| composition | unit cell volume [Å³], experimental |
|---|---|
| GdAl20Cr2 (Fd-3m, 184 atoms per cell, 293 K, diffraction) | 3020 |
| Cs4K2CuSi2O8 (P42/mnm, Z = 2, diffraction) | 660 |
| Ba2CoB6O12 (R-3, hexagonal axes, 63 atoms per cell, diffraction) | 725 |
| CaCrO4 (H0_3 type, I41/amd, Z = 4) | 335 |
| LiFeAs (P4/nmm, 6 atoms per cell, single crystal, 90 K, single-crystal X-ray diffraction) | 90 |
| TiRu (Pm-3m, Z = 1, diffraction) | 29 |
| SiO2 (β-quartz, P6222, Z = 3, single crystal, high-temperature phase, stable above 573 C) | 120 |
| Pt3O4 (Pm-3n, Z = 2) | 174 |
| MgH2Cl2O (Pnma, 24 atoms per cell, powder) | 369 |
| HgAl2S4 (I-4, 14 atoms per cell) | 309 |
| AlP3H2O10 (P21/c, 64 atoms per cell, diffraction) | 705 |
| CoAs (Cmcm, 8 atoms per cell, diffraction) | 107 |
| CeZnNi2 (P63/mmc, Z = 6, 293 K, diffraction) | 362 |
| Sc2Mo3Si4 (Pnma, Z = 4, single crystal, 295 K, single-crystal X-ray diffraction) | 556 |
| YVO4 (I41/amd, 24 atoms per cell, single crystal, 300 K) | 319 |
| SrAl4 (I4/mmm, Z = 2) | 223 |